When RbMnF4 (P21/c, 24 atoms per cell, 293 K, diffraction) is measured, the unit cell volume is 368 Å³, or 15.33 Å³ per atom.